We ran r2SCAN meta-GGA on monoclinic Fr3Rb2IO6 [C2/m] and found that its n(Rb 4p) per atom summed over filled states is 6.0, its occupied Rb 4p band center relative to the valence band maximum is -10.06 eV, its n(I 5p) per atom summed over filled states is 1.5, its occupied I 5p band center relative to the valence band maximum is -5.26 eV, its n(O 2p) per atom summed over filled states is 5.2 and its occupied O 2p band center relative to the valence band maximum is -1.58 eV.
We ran r²SCAN+rVV10 with HSE06 band edges on the TaON(100) (P2_1/c)/ZrS3(001) (P2_1/m) heterointerface and found that its VBO (TaON relative to ZrS3) is -1.10 eV and its CBO (TaON relative to ZrS3) is 0.0160 eV.
We ran r2SCAN meta-GGA on Sc2MgAg3 [P-3m1] and found that its principal component of the electric field gradient at the magnesium site is 0.11 ×10²¹ V/m², its electric field gradient asymmetry η at the magnesium nucleus is 0.00, its absolute value of eQV_zz/h at the magnesium nucleus is 0.553 MHz and its highest Mg NQR frequency is 0.166 MHz.
We ran a Pourbaix diagram (r²SCAN, with tabulated energies of ions and oxides) on MgZr2Ga2 [P4/mbm] (pH: 7) and found that its Gibbs free energy relative to the stable Pourbaix phases at 1.23 V and pH 7 is 7.16 eV/atom, its fraction of atoms, not counting oxygen and hydrogen, that pass into solution or the gas phase at pH 7 and a potential of 1.23 V is 20 % and its PBR based on oxygen-containing solid products (pH 7, 1.23 V) is 1.3.
When tetragonal Ti4VGa5 [P4/mmm] is calculated with r2SCAN meta-GGA, the resistivity–mean free path product along the worst axis is 27.8 ×10⁻¹⁶ Ω m².
We ran r2SCAN meta-GGA on hexagonal Sc2Co3Si [P6_3/mmc] and found that its principal component of the electric field gradient at the scandium site is -0.77 ×10²¹ V/m², its electric field gradient asymmetry η at the scandium nucleus is 0.00, its absolute value of eQV_zz/h at the scandium nucleus is 4.12 MHz, its highest Sc NQR frequency is 0.882 MHz, its principal component of the electric field gradient at the cobalt site is -2.17 ×10²¹ V/m² and its electric field gradient asymmetry η at the cobalt nucleus is 0.34.
As measured, CaGa2S4 (orthorhombic, Fddd) has a band gap of 4.2 eV. We ran HSE06 hybrid DFT on monoclinic calcium gallium sulfide (CaGa2S4) [P2_1/c] and found that its theoretical E_g is 3.53 eV.
We ran r²SCAN+U on monoclinic CaNpVO6 [P2_1/c] and found that its absolute value of eQV_zz/h at the vanadium nucleus is 9.18 MHz and its highest V NQR frequency is 1.91 MHz.